DFT results

formula	space group	case	observed	theory	remark	result
C5F3BrOS	P2_1/c	-	-	HSE06+D3	-	theoretical band gap 4.13 eV
InP0.889Sb0.111	F-43m	substitutionally disordered alloy	-	r2SCAN+rVV10	-	⟨dNN(In–P)⟩ 2.56 Å; ⟨dNN(In–Sb)⟩ 2.76 Å
Sc5PSe4	I4/m	at 4 GPa	-	SG4	-	D(E) averaged from about 0.2 eV below to about 0.2 eV above EF 0.479 states/eV per atom
B3PSb2	P3m1	-	-	PET-OMat-S (machine-learned potential)	-	lowest zone-center optical phonon frequency (negative if imaginary) 86.61 1/cm
BeSnN2	Pna21	temperature: 300	-	r2SCAN	-	max. principal κL (300 K, BTE, r2SCAN) 21.71 W/(m K); average lattice thermal conductivity κL at 300 K without isotope scattering (Boltzmann transport equation, r2SCAN) 22.05 W/(m K); 4ph scattering rate Γ_4ph normalised by the total rate for heat-carrying modes at 300 K (BTE with r2SCAN force constants) 1.4 %; cutoff MFP giving half of the total lattice thermal conductivity at 300 K by the BTE with the r2SCAN meta-GGA 149.8 nm; κL along a at 300 K (BTE, r2SCAN) 17.42 W/(m K); κ_lat,b (300 K, BTE, r2SCAN) 21.56 W/(m K)
K6NiBr8	Fm-3m	-	-	HSE06	-	theoretical lowest direct bandgap 4.18 eV
BiAsO3	P21/c	-	-	r2SCAN+rVV10	-	average volume per atom 14.9 Å^3/atom
C8H11Cl2N3O4	P-1	-	-	r2SCAN+rVV10	-	formation energy -0.41 eV/atom
CuS2	C2/m	-	CuS2 (Pa-3): Debye temperature = 388 K (calorimetric, low-temperature specific heat)	r2SCAN	metallic, and in good metals electrons carry most of the heat	ratio of bulk to shear moduli (K/G) 2.81; speed of sound (longitudinal) 5.29 km s⁻¹; vt 2.60 km s⁻¹; Debye sound velocity vD 2.92 km s⁻¹; θD 340 K; minimum lattice thermal conductivity 0.89 W/(m K)
Ca2RuSi2	C2/m	-	-	r2SCAN	-	bare intraband plasma frequency ħω_p 2.81 eV; minimum Drude plasma frequency over polarization directions 2.16 eV; lowest plasmon energy ħω_pl 15.18 eV; solar absorptance αs (opaque) 53 %; T_lum (film thickness 10 nm) 33 %; width of the energy range where the principal components of Re ε differ in sign 0.00 eV
Nb3SBr7	P3m1	-	-	r2SCAN+rVV10	-	me* 3.20 m_0
Rb3Sc2Cl9 (11-20)	R-3c	outermost layer Rb2Cl2, subsurface RbCl	-	r2SCAN+rVV10	-	theoretical band gap at the surface 4.23 eV